When SrCaAu2In4 in Amm2 is calculated with r2SCAN, the energy above the convex hull is 7 meV per atom, the cohesive energy per atom is 3.17 eV per atom, the N(EF) is 0.29 per eV per atom, the band-structure Sommerfeld coefficient γ_band is 5.52 mJ/(mol K²), the ρ_calc is 8.29 g/cc and the formation energy per atom including spin-orbit coupling is -0.647 eV per atom. When Sr2ScTeO6 in R-3 is calculated with r2SCAN, the energy above the convex hull is 115 meV per atom, the cohesive energy per atom is 5.35 eV per atom, the N(EF) is 0.30 per eV per atom, the band-structure Sommerfeld coefficient γ_band is 7.1 mJ/(mol K²), the ρ_calc is 5.44 g/cc and the formation energy per atom including spin-orbit coupling is -2.650 eV per atom. When Ca5Pt2Bi in I4/mcm is calculated with r2SCAN, the energy above the convex hull is 6 meV per atom, the cohesive energy per atom is 3.93 eV per atom, the N(EF) is 0.63 per eV per atom, the band-structure Sommerfeld coefficient γ_band is 11.92 mJ/(mol K²), the ρ_calc is 5.89 g/cc and the formation energy per atom including spin-orbit coupling is -0.895 eV per atom. We ran r2SCAN on Hf2RhGa2 in P4/mbm and found that its energy above the convex hull is 32 meV per atom, its cohesive energy per atom is 5.50 eV per atom, its N(EF) is 0.42 per eV per atom, its band-structure Sommerfeld coefficient γ_band is 5.00 mJ/(mol K²), its ρ_calc is 11.63 g/cc and its formation energy per atom including spin-orbit coupling is -0.735 eV per atom. When La4Pb3 in I-43d is calculated with r2SCAN, the energy above the convex hull is 0.0 meV per atom, the cohesive energy per atom is 4.30 eV per atom, the N(EF) is 0.05 per eV per atom, the band-structure Sommerfeld coefficient γ_band is 0.84 mJ/(mol K²), the ρ_calc is 7.98 g/cc and the formation energy per atom including spin-orbit coupling is -0.879 eV per atom. Measurements on it find a formation enthalpy of -489.1 kJ/mol (300 K, direct isoperibol calorimetry). We ran PBEsol+DMFT on Fe5Al4Si in P4/mmm (-1.5% biaxial strain in the (110) plane) and found that its electronic heat capacity coefficient is 43.20 mJ/(mol K²). When PrCu2Sn2 in P4/nmm is calculated with r2SCAN (remark: 4f levels left out), the energy above the convex hull is 0.0 meV per atom, the N(EF) is 0.33 per eV per atom, the band-structure Sommerfeld coefficient γ_band is 3.85 mJ/(mol K²), the ρ_calc is 7.96 g/cc and the formation energy per atom including spin-orbit coupling is -0.459 eV per atom. We ran r²SCAN+rVV10 on glassy lanthanum titanium oxide (Ti/(La+Ti) = 0.37) (remark: a learned potential made the glass) and found that its phonon entropy at 300 K is 2.75 k_B per atom and its phonon zero-point energy is 59.9 meV per atom. When amorphous C78Si12N10 at 2.851 g/cm³ is calculated with r²SCAN+rVV10 (remark: a learned potential made the glass; the alloy has partly unmixed), the phonon entropy at 300 K is 0.750 k_B per atom and the phonon zero-point energy is 151 meV per atom. We ran r²SCAN+U+rVV10 on K2CrCl4 in I4/mmm and found that its energy above the convex hull is 21 meV per atom, its N(EF) is 0.10 per eV per atom, its band-structure Sommerfeld coefficient γ_band is 1.68 mJ/(mol K²) and its ρ_calc is 2.42 g/cc. We ran r2SCAN on ZrFeCoSn in F-43m and found that its energy above the convex hull is 169 meV per atom, its cohesive energy per atom is 4.82 eV per atom, its N(EF) is 0.34 per eV per atom, its band-structure Sommerfeld coefficient γ_band is 3.20 mJ/(mol K²), its ρ_calc is 8.63 g/cc and its formation energy per atom including spin-orbit coupling is -0.238 eV per atom. We ran PBEsol+DMFT on La5RuSe4 in I4/m and found that its electronic heat capacity coefficient is 23.12 mJ/(mol K²). We ran PET-OMat, harmonic, on a structure that the potential relaxed and DFT didn't on BaRh2SiS6 in C2 and found that its ω_upper/ω_lower of the lowest phonon gap (MLIP, 1 if none) is 1.1, its MLIP zero-point energy E_ZPE is 43.2 meV per atom and its vibrational entropy at 298 K by a learned potential is 283 J/(mol K). We ran r²SCAN+rVV10 on glassy Te-Ge (39 at.% Ge, balance Te) (remark: a learned potential made the glass) and found that its phonon entropy at 300 K is 5.62 k_B per atom and its phonon zero-point energy is 20.2 meV per atom. We ran r2SCAN on YPt2GaGe in P4/nmm and found that its energy above the convex hull is 57 meV per atom, its cohesive energy per atom is 5.41 eV per atom, its N(EF) is 0.45 per eV per atom, its band-structure Sommerfeld coefficient γ_band is 5.30 mJ/(mol K²), its ρ_calc is 11.25 g/cc and its formation energy per atom including spin-orbit coupling is -0.955 eV per atom. When NbGe in P63/mmc is calculated with PBEsol+DMFT, the electronic heat capacity coefficient is 4.858 mJ/(mol K²). We ran LDA on periclase (MgO) and found that its average linear thermal expansion coefficient at 300 K is 9.883 ×10⁻⁶ K⁻¹, its Grüneisen γ(300 K) is 1.528, its heat capacity Cp at 300 K is 37.00 J/(mol K) and its entropy at 298.15 K is 26.34 J/(mol K). As measured, it has a linear thermal expansion coefficient of 13.5 10⁻⁶/K (average), a Grüneisen parameter of 1.5 (293 K), a heat capacity of 37.4 J/(mol K) and a standard entropy of 6.44 cal/(mol K) (periclase, 298 K). We ran r2SCAN on half-Heusler LaPtBi and found that its min. optical phonon freq. at Γ (imag. as negative) is 80.25 1/cm, its average linear thermal expansion coefficient at 300 K is 12.63 ×10⁻⁶ K⁻¹, its Grüneisen γ(300 K) is 2.205, its heat capacity Cp at 300 K is 75.33 J/(mol K) and its entropy at 298.15 K is 142.83 J/(mol K). We ran r2SCAN on MnCoSn in Pmmn and found that its energy above the convex hull is 118 meV per atom, its cohesive energy per atom is 3.76 eV per atom, its N(EF) is 0.37 per eV per atom, its band-structure Sommerfeld coefficient γ_band is 2.61 mJ/(mol K²), its ρ_calc is 8.31 g/cc and its formation energy per atom including spin-orbit coupling is -0.015 eV per atom. As measured, MnCoSn (Ni2In type, P63/mmc) has a density of 9.17 g/cm³ (295 K, X-ray density, X-ray powder diffraction). When TiW3C2N2 in P3m1 is calculated with PBEsol+DMFT, the electronic heat capacity coefficient is 9.720 mJ/(mol K²). We ran r2SCAN on Y2Pd2Pt4Si in I4/mmm and found that its energy above the convex hull is 72 meV per atom, its cohesive energy per atom is 5.90 eV per atom, its N(EF) is 0.41 per eV per atom, its band-structure Sommerfeld coefficient γ_band is 8.64 mJ/(mol K²), its ρ_calc is 12.49 g/cc and its formation energy per atom including spin-orbit coupling is -0.995 eV per atom. We ran r2SCAN on Mg3PdCu in Cmcm and found that its energy above the convex hull is 38 meV per atom, its cohesive energy per atom is 2.95 eV per atom, its N(EF) is 0.30 per eV per atom, its band-structure Sommerfeld coefficient γ_band is 3.55 mJ/(mol K²) and its ρ_calc is 4.79 g/cc. When La2Pt6Si in C2/m is calculated with r2SCAN, the energy above the convex hull is 43 meV per atom, the cohesive energy per atom is 6.26 eV per atom, the N(EF) is 0.38 per eV per atom, the band-structure Sommerfeld coefficient γ_band is 7.92 mJ/(mol K²), the ρ_calc is 14.5 g/cc and the formation energy per atom including spin-orbit coupling is -1.035 eV per atom. We ran r²SCAN+rVV10 on Sr3Zn2Bi4 in C2/m and found that its energy above the convex hull is 94 meV per atom, its cohesive energy per atom is 2.79 eV per atom, its N(EF) is 0.45 per eV per atom, its band-structure Sommerfeld coefficient γ_band is 9.45 mJ/(mol K²), its ρ_calc is 7.24 g/cc and its formation energy per atom including spin-orbit coupling is -0.631 eV per atom. We ran r²SCAN+rVV10 on La4P3F in Cmmm and found that its energy above the convex hull is 44 meV per atom, its cohesive energy per atom is 5.64 eV per atom, its N(EF) is 0.39 per eV per atom, its band-structure Sommerfeld coefficient γ_band is 7.36 mJ/(mol K²) and its ρ_calc is 5.44 g/cc. When Sr2AuSi in P2_1/m is calculated with r2SCAN, the energy above the convex hull is 65 meV per atom, the cohesive energy per atom is 3.54 eV per atom, the N(EF) is 0.54 per eV per atom, the band-structure Sommerfeld coefficient γ_band is 5.08 mJ/(mol K²), the ρ_calc is 5.70 g/cc and the formation energy per atom including spin-orbit coupling is -0.633 eV per atom. When BaVNiP2 in I-4m2 (+1.6% biaxial strain in the (110) plane, other dimensions held) is calculated with PBEsol+DMFT, the electronic heat capacity coefficient is 29.870 mJ/(mol K²). We ran r2SCAN on Sr2HfPt4Ga3 in P-4m2 and found that its energy above the convex hull is 46 meV per atom, its cohesive energy per atom is 5.06 eV per atom, its N(EF) is 0.65 per eV per atom, its band-structure Sommerfeld coefficient γ_band is 15.4 mJ/(mol K²), its ρ_calc is 10.94 g/cc and its formation energy per atom including spin-orbit coupling is -0.924 eV per atom. We ran r2SCAN on Hf2TiC3 in I4/mmm and found that its min. optical phonon freq. at Γ (imag. as negative) is 136.7 1/cm, its average linear thermal expansion coefficient at 300 K is 6.001 ×10⁻⁶ K⁻¹, its Grüneisen γ(300 K) is 1.721, its heat capacity Cp at 300 K is 112.86 J/(mol K) and its entropy at 298.15 K is 109.44 J/(mol K). We ran r²SCAN+rVV10 on Ba6BiPo2I3 in C2/m and found that its energy above the convex hull is 0.0 meV per atom, its cohesive energy per atom is 3.79 eV per atom, its N(EF) is 0.38 per eV per atom, its band-structure Sommerfeld coefficient γ_band is 10.7 mJ/(mol K²), its ρ_calc is 5.74 g/cc and its formation energy per atom including spin-orbit coupling is -1.653 eV per atom. When Mg3Zn13 in Amm2 is calculated with r2SCAN, the energy above the convex hull is 113 meV per atom, the cohesive energy per atom is 1.50 eV per atom, the N(EF) is 0.30 per eV per atom, the band-structure Sommerfeld coefficient γ_band is 11.2 mJ/(mol K²) and the ρ_calc is 6.21 g/cc. We ran PBEsol+DMFT on TiCoAl2 in P4/mmm and found that its electronic heat capacity coefficient is 11.344 mJ/(mol K²).